Computed values

* Y2AuZn3Ga4 (P-4m2): r2SCAN meta-GGA N_4d(EF) of Y in states/(eV·Y atom) 0.60, N_5d(EF) of Au in states/(eV·Au atom) 0.10, N_3d(EF) of Zn in states/(eV·Zn atom) 0.014, N_4s(EF) of Ga in states/(eV·Ga atom) 0.037, N_4p(EF) of Ga in states/(eV·Ga atom) 0.30
* Sn2Y (Cmcm, no. 63): r2SCAN meta-GGA electron occupation of the 4d subshell per yttrium atom 2.2, Y 4d-band center vs. EF (occupied states) -2.02 eV, electron occupation of the 5s subshell per tin atom 1.4, Sn 5s-band center vs. EF (occupied states) -7.12 eV, electron occupation of the 5p subshell per tin atom 2.7, Sn 5p-band center vs. EF (occupied states) -2.47 eV
* RhCaAs (P2_13, no. 198), under 4 GPa: r2SCAN meta-GGA unit cell dimension a 6.280 Å, mass density 5.845 g/cm^3, average nearest-neighbor distance 2.555 Å, minimum first-shell distance around Ca 3.037 Å, distance from Ca to its farthest first-shell neighbor 3.851 Å, relative volume change -4.066 %
* GaSr4ON3 (Pbca, no. 61): r2SCAN shifted to the HSE06 gap refractive index n along [100] at λ = 589 nm 2.33, refractive index n along [010] at λ = 589 nm 2.44, RI at 589 nm (along c) 2.37
* amorphous Fe69B17Co14: r2SCAN meta-GGA (remark: a learned potential made the glass) ρ 7.56 g/cm^3
* NiIrAs (P4/nmm): r2SCAN meta-GGA shear modulus of elasticity 60.1 GPa, Young's modulus of elasticity 166 GPa, Poisson's ratio σ 0.38, mass density 13.6 g/cm^3, incompressibility K 224 GPa, universal anisotropy 0.21
* AlPtZrLi (F-43m, no. 216): HSE06 hybrid DFT computed energy band gap 1.80 eV
* C10H4N4S4 (P2_1/c, no. 14): HSE06 hybrid DFT computed Eg (direct) 2.21 eV, computed band gap in the presence of spin-orbit coupling 2.21 eV; vs measured: optical gap = 2.61 eV (powder, diffuse reflectance)
* BiLuO4 (P2/c, no. 13): G0W0@r2SCAN (with r2SCAN's spin-orbit coupling added) smallest direct bandgap in single-shot GW (G₀W₀) with spin–orbit effects 2.06 eV, computed minimum direct gap minus fundamental gap from G0W0 with spin-orbit coupling 0.04 eV
* SnNiCa (C2/m, no. 12): r2SCAN meta-GGA avg. Bader charge (Ca) 1.36 e, avg. Bader charge (Ni) -0.74 e, avg. Bader charge (Sn) -0.63 e
* Rh2VO6 (P42/mnm), double counting: following, bands: r2scan, kelvin: 600: r2SCAN+DMFT at 600 K (remark: with mostly assumed scattering) κel (DMFT, PM phase, T = 600 K) 3.1 W/m·K
* amorphous Zn40Ga24Si21Sn15 oxide: r2SCAN+rVV10 (remark: a learned potential made the glass) ρ 4.84 g/cm^3
* Mg3SeS2 (Immm, no. 71), Mg self-interstitial, defect formation energy minimized over growth conditions: r2SCAN with HSE06 band edges (remark: further charges may be stable) midgap formation energy 1.68 eV
* half-Heusler SnNiZr (F-43m, no. 216): r2SCAN meta-GGA mean atomic volume 19.1 Å^3/atom; vs measured: volume = 18.91 Å³/atom (diffraction)
* ZnAg2SiS4 (Pc, no. 7): r2SCAN meta-GGA rms displacement of Si along the a axis at 298 K 0.095 Å, rms displacement u_rms of Si along [010] at T = 298 K 0.097 Å, rms displacement of Si along c at 298 K 0.097 Å, rms displacement of S along the a axis at 298 K 0.110 Å, rms displacement u_rms of S along [010] at T = 298 K 0.121 Å, rms displacement of S along c at 298 K 0.112 Å
* La4PTeS2 (P2/m, no. 10): r2SCAN+rVV10 density of states at the Fermi level with spin-orbit coupling 0.44 per eV per atom